DFT results

tetragonal Ni4ZrGe2 (space group No. 136) / r2SCAN meta-GGA / CIE L* 77 / CIELAB a* 2 / CIELAB b* 7 / colour coordinate C* (CIELAB) 7
interface of β-AlGaO3 with β-(Al0.75Ga0.25)2O3, strained to β-Al0.5Ga1.5O3 (001) / a dielectric-dependent hybrid+SOC (remark: this method failed a lab check: barrier for holes) / band offset VBM(β-AlGaO3) − VBM(β-(Al0.75Ga0.25)2O3) 0.213 eV
tetragonal ScSF (space group No. 129) / GAM / wavenumber of the lowest-lying optical phonon at the Brillouin zone centre (negative if imaginary) 127.1 1/cm
B2 AlCo, As_Al defect, dopant: As, 12.5% / PBEsol+DMFT / largest persistent d-electron local moment in the paramagnet 0.264 Bohr magnetons / highest instantaneous on-site magnetic moment of the d electrons 1.331 Bohr magnetons
tetragonal Y2Si3O3N4 (space group No. 113) / an estimate of Ce³⁺'s light (PBEsol ΔSCF and a learned potential's force constants) / estimated Ce³⁺ Stokes shift 0.19 eV / estimated PL linewidth of each Ce(III) doublet component at T = 300 K 192 meV
Nb2O5 (space group C2), holes / HSE06+SOC / maximum power factor per unit relaxation time (PF/τ) at 300 K 8.0 ×10¹⁰ W/(m K² s) / maximum power factor per unit relaxation time (PF/τ) at 600 K 27 ×10¹⁰ W/(m K² s) / maximum power factor per unit relaxation time (PF/τ) at 900 K 49 ×10¹⁰ W/(m K² s)
orthorhombic InZn5Hf6 (space group No. 71) / r2SCAN meta-GGA / plasma frequency ωp 3.08 eV / root-mean-square Fermi velocity 3.63 ×10⁵ m/s / ρλ 19.8 ×10⁻¹⁶ Ω m² / minimum plasma frequency 2.88 eV / Drude plasma energy (maximum over directions) 3.38 eV / product of bulk resistivity and mean free path (ρ0λ) along the optimal axis 15.6 ×10⁻¹⁶ Ω m²
baddeleyite (ZrO2), V_Zr-Ti_Zr pair / HSE06 hybrid DFT (remark: Ti_Zr–v_Zr can rearrange into a lower defect; v_Zr can rearrange into a lower defect) / pair binding energy (Ti_Zr^{0} + V_Zr^{-4} ⇌ (Ti_Zr-V_Zr)^{-4}, isolated defects minus complex) 0.60 eV
orthorhombic SnCr10Ge (space group No. 65), 1:1 superlattice / PET-OMat-S (machine-learned potential) / bulk modulus B0 192 GPa
rhombohedral ReCuBa2O6 (space group No. 166) / r2SCAN meta-GGA / distance to the convex hull 26 meV per atom / cohesive energy 5.51 eV atom⁻¹ / mass per unit volume 7.39 g/cm^3 / formation enthalpy with spin-orbit coupling -2.246 eV atom⁻¹
tetragonal ScCs3F6 (space group No. 128) / r2SCAN+rVV10 / cell volume per atom 21.4 A^3/atom
Pd5Te2 (space group C2/m) / r2SCAN meta-GGA / average partial charge on palladium by Bader partitioning -0.11 e / average partial charge on tellurium by Bader partitioning 0.28 e
RhBi3 (space group Pnma) / r2SCAN+rVV10 / ε2^inter(0.5 eV) 58 / ε2^inter(0.75 eV) 42 / ε2^inter(1 eV) 33 / ε2^inter(1.25 eV) 30 / ε2^inter(1.5 eV) 29 / ε2^inter(2 eV) 26
tetragonal Ca2Ba2P2Se (space group No. 139), holes / HSE06+SOC / maximum power factor per unit relaxation time (PF/τ) at 300 K 9.3 ×10¹⁰ W/(m K² s) / maximum power factor per unit relaxation time (PF/τ) at 600 K 18 ×10¹⁰ W/(m K² s) / maximum power factor per unit relaxation time (PF/τ) at 900 K 27 ×10¹⁰ W/(m K² s)
triclinic VP2S6 (space group No. 1) / r2SCAN+rVV10 / distance to the convex hull 35 meV per atom / cohesive energy 3.89 eV atom⁻¹ / mass per unit volume 2.66 g/cm^3
orthorhombic Ir3Ni (space group No. 47) / r2SCAN meta-GGA / occupation n_3d per Ni atom 8.8 / mean energy of the filled nickel 3d states measured from the Fermi level -2.04 eV / occupation n_5d per Ir atom 7.9 / mean energy of the filled iridium 5d states measured from the Fermi level -3.93 eV
Sr4GeTeI2 (space group P2/m) / r2SCAN+rVV10 / effective mass of electrons along the crystallographic b axis 0.25 mₑ / conduction-band effective mass along the [101] axis 0.31 mₑ / conduction-band effective mass along the [10−1] axis 1.5 mₑ
monoclinic FePbLi4O6 (space group No. 5) / r2SCAN+U / enthalpy of formation -1.72 eV atom⁻¹
orthorhombic Pt5Rh6Ru (space group No. 71) / r2SCAN meta-GGA / product of resistivity and electron mean free path along the least favourable axis 5.92 ×10⁻¹⁶ Ω m²
tetragonal InGaAs2(100) [zincblende (110)]/tetragonal CuInSe2(110) interface / r2SCAN+rVV10 with HSE06 band edges (remark: not checked against measurements) / band offset VBM(InGaAs2) − VBM(CuInSe2) 0.35 eV / band offset CBM(InGaAs2) − CBM(CuInSe2) 0.16 eV
C10H8Br2Fe (space group P21), at 3 GPa / HSE06+D3(BJ) / wavenumber of the lowest-lying optical phonon at the Brillouin zone centre (negative if imaginary) 44.21 1/cm
Pnma Pt3Ge2(100) on Pnma ThSe2(001) / r2SCAN+rVV10 with HSE06 band edges (remark: this method failed a lab check: a barrier's change between two metals on one substrate) / φBn 0.35 eV / φBp 0.70 eV
orthorhombic PtNiPd8 (space group No. 65) / AM05 / density of states N(E) averaged over approximately EF ± 0.4 eV 1.612 states/eV per atom / electron spin polarization in an energy window around EF -19.43 % / largest on-site spin moment 0.866 Bohr magnetons
cubic PtPdMnSc (space group No. 216) / r2SCAN meta-GGA / plasma frequency ωp 6.05 eV / root-mean-square Fermi velocity 6.63 ×10⁵ m/s / ρλ 9.39 ×10⁻¹⁶ Ω m² / spin polarization of the current -1 %